[r²SCAN] CaCu2Sb2 (space group I4/mmm): plasma frequency = 4.19 eV, rms Fermi velocity = 5.80 ×10⁵ m/s, resistivity times mean free path = 17.5 ×10⁻¹⁶ Ω m², lowest plasma frequency = 4.02 eV, highest plasma frequency = 4.51 eV, resistivity times mean free path along best axis = 14.2 ×10⁻¹⁶ Ω m²
[r²SCAN] Sc2HfCo9 (space group R-3m): log moment slope with log volume = 0.93, hydrostatic bulk modulus = 151 GPa
[HSE] wurtzite AlN (space group P63mc), N_i–S_N pair (remark: the host may rearrange around S_N–N_i(-2); shallow levels aren't counted): lowest stable charge = -2 e
[r²SCAN] ThTiPt4Al2 (space group R-3m): field gradient's asymmetry (Th) = 0.00, field gradient Vzz (Ti) = 2.13 ×10²¹ V/m², field gradient's asymmetry (Ti) = 0.00
[r2SCAN+rVV10] Tl2SrNpSe4 (space group P2/m): energy above hull = 26 meV/atom, cohesive energy = 4.17 eV/atom, density = 7.15 g/cm³, formation energy with spin-orbit coupling = -1.332 eV/atom
[r2SCAN+rVV10] 1T-HfTe2: states at the Fermi level per eV per atom of its element (Hf 5d) = 0.21, states at the Fermi level per eV per atom of its element (Te 5s) = 0.002, states at the Fermi level per eV per atom of its element (Te 5p) = 0.072
[r2SCAN+rVV10] BaCdSiSe4 (space group Fdd2): calculated band gap = 2.85 eV
[r²SCAN] YWO4Cl (space group C2/m): calculated band gap = 3.66 eV
[r²SCAN] MgSi(P0.3665As0.6335)2 (space group I-42d), random alloy: formation energy = -0.46 eV/atom
[r2SCAN+rVV10] LiAl3N2O2F12 (space group R-3m): formation energy = -2.82 eV/atom
[r²SCAN] U2W(100) slab (space group I4/mmm), d_slab = 5.1 Å: density of states within about 0.2 eV of the Fermi level = 2.447 states/eV per atom
[r2SCAN+rVV10] Rh(111) on SrMoO4(001) (scheelite structure): spacing = 2.02 Å
[r²SCAN] MgPd5In4 (space group P4/mmm): states at the Fermi level per eV per atom of its element (Pd 4d) = 0.21, states at the Fermi level per eV per atom of its element (In 5s) = 0.084, states at the Fermi level per eV per atom of its element (In 5p) = 0.32
[r2SCAN with spin–orbit coupling] Mn2FeSi (space group F-43m): spin magnetisation = 0.52 T
[r²SCAN] Eu6ReO12 (space group R-3), 151Eu Mössbauer spectrum: isomer shift against EuF3 (Eu) = -0.9 mm/s
[r2SCAN+U] Mn7SiO12 (space group I41/acd): volume = 10.5 Å³/atom [measured: volume = 10.38 Å³/atom (diffraction)]